DFT results

Al11Ni2Ti3 (space group I4/mmm) | r2SCAN | volumetric mass density: 3.95 g/cc | decomposition energy (negative if stable): 8 meV atom⁻¹ | cohesive energy (E_coh): 4.43 eV/atom | density of states at the Fermi energy: 0.39 per eV per atom
SrZn(SCN)4 (space group C2) | r²SCAN, of the electrons alone, at long wavelengths | optical index n: 1.743 | Δn: 0.330
Bi2Cs3Br9 (space group P-3m1) | r²SCAN+rVV10 | m*_DOS,e: 0.43 m0 | m*e along the lightest axis: 0.34 m0 | heaviest principal electron mass: 0.73 m0 | splitting between the lowest and next conduction bands at the conduction band minimum: 0.79 eV | hole DOS mass: 3.30 m0 | smallest principal effective mass of holes: 0.64 m0
Nb2NaKO6 (space group R3) | r²SCAN+rVV10 | volumetric mass density: 4.55 g/cc | decomposition energy (negative if stable): 16 meV atom⁻¹ | cohesive energy (E_coh): 6.06 eV/atom; vs measured: Na0.5K0.5NbO3 (alloy, Amm2): density = 4.46 g/cm³ (ceramic, hot pressed, 98.9% dense)
NiAs-type ScTe (space group P63/mmc) | r2SCAN | bulk resistivity at room temperature: 45.1 uOhm cm
TiCaN2 (space group P4/nmm) | r2SCAN (remark: or more) | heaviest principal electron mass: 50 m0
CsICl2 (space group R-3m) | HSE06 | calculated VBM–CBM gap: 3.27 eV
rock salt SrTe, +2.4% biaxial strain in the (110) plane | GLLB-SC | calculated VBM–CBM gap: 3.28 eV; vs measured: unstrained SrTe (Fm-3m): smallest direct gap = 3.6 eV (optical spectroscopy)
AlGaCa (space group P-6m2) | r²SCAN, from the optical spectrum | intraband plasma frequency: 5.28 eV
RaLi2Si2 (space group I4/mmm) | r2SCAN | volumetric mass density: 4.19 g/cc | decomposition energy (negative if stable): 80 meV atom⁻¹ | cohesive energy (E_coh): 3.06 eV/atom | density of states at the Fermi energy: 0.48 per eV per atom
AlPt2Lu (space group P63/mmc) | r2SCAN | volumetric mass density: 13.70 g/cc | decomposition energy (negative if stable): 16 meV atom⁻¹ | cohesive energy (E_coh): 6.10 eV/atom | density of states at the Fermi energy: 0.54 per eV per atom
Mn3TeO6 (space group R-3) | r²SCAN+U | volumetric mass density: 5.28 g/cc; vs measured: density = 5.19 g/cm³ (Mg3TeO6 type, pycnometry)
trigonal ZrLi2F6 | the Bethe-Salpeter equation (on r²SCAN's bands) | Eb^BSE (lowest singlet exciton): 3.351 eV | E(S1) − E(T1): 253.6 meV
NbOBr2 (space group P2) | r²SCAN+D4 | calculated VBM–CBM gap: 1.01 eV
Zr2ScO5Br (space group P21/c) | r²SCAN+D4 | volumetric mass density: 5.11 g/cc | decomposition energy (negative if stable): 34 meV atom⁻¹
half-Heusler SnNiTi (space group F-43m), at 7.5 GPa | MS2 | harmonic mean of the directional hole effective masses: 0.866 m0